We ran HSE on Sb2O2(Se2O5)(SeO3)2 [No. 7] and found that its computed band gap E_g is 3.70 eV.
We ran HSEsol on Al2GeO5 [No. 15] and found that its computed band gap E_g is 6.43 eV.
When Ru4Pt3 [No. 139] is calculated with HSE, the computed band gap E_g is 0.00 eV.
We ran HSE on CaPdTe [No. 194] and found that its computed band gap E_g is 0.23 eV.
We ran r²SCAN on BaCo6S8 [No. 148] and found that its computed band gap E_g is 0.00 eV.
When GaAlO3 [R-3] is calculated with HSE06+D3, the computed band gap E_g is 6.31 eV. Measurements on GaAlO3 (alloy, R-3c) find a band gap of 6.45 eV (film, XPS energy-loss onset).
We ran HSE on NaGa2(N3)N2 [No. 36] and found that its computed band gap E_g is 3.23 eV.
We ran r²SCAN on Ca3Ag2Zn7 [No. 166] and found that its computed band gap E_g is 0.00 eV.
We ran r²SCAN on ScInTe3 [No. 160] and found that its computed band gap E_g is 0.87 eV.
When Fr2NaH3 [No. 139] is calculated with LDA+SOC, the computed band gap E_g is 2.26 eV.
When TlAg2MnBr6 [R3] is calculated with r2SCAN+U+rVV10, the computed band gap E_g is 0.00 eV.
We ran HSE on C26H28N4O10 [No. 2] and found that its computed band gap E_g is 2.61 eV.
When wurtzite beryllium oxide [No. 186] (single point on the r2SCAN geometry) is calculated with DD-r2SCANH, the computed band gap E_g is 11.73 eV. Measurements on it find a band gap of 10.6 eV (wurtzite).
We ran SCAN on Ta2Co [No. 140] and found that its computed band gap E_g is 0.00 eV. When it is measured, the band gap is 0 eV (C16, a metal, no gap).
We ran r²SCAN on Zr2SiO6 [No. 2] and found that its computed band gap E_g is 4.77 eV.
When HgPbZn2S3Se [No. 8] is calculated with RS-DDH, the computed band gap E_g is 2.15 eV.
When SrSn2O3 [No. 54] is calculated with HSE, the computed band gap E_g is 2.76 eV.
We ran HSE on AgMgHg2F8 [No. 2] and found that its computed band gap E_g is 2.94 eV.
When ReSSe [Pm] is calculated with r2SCAN+D3(BJ), the computed band gap E_g is 0.00 eV. Experiment gives ReSSe (alloy, P-1) an optical gap of 1.39 eV (exciton peak in optical absorption).
We ran r²SCAN on Pd3SnO8 [No. 6] and found that its computed band gap E_g is 0.63 eV.
When Be2Ga6Sn3B2O20 [No. 2] is calculated with HSE, the computed band gap E_g is 4.38 eV.
When Cd2SnSiP4 [I-4] (-2.4% biaxial strain in the (110) plane) is calculated with HISS+SOC, the computed band gap E_g is 2.18 eV.
When Ru4Si3Ge [R3] (-1.2% uniaxial strain along [1-100]) is calculated with r2SCANh, the computed band gap E_g is 0.57 eV.
When YZnPO [No. 166] is calculated with DD-RSH-CAM, the computed band gap E_g is 2.29 eV.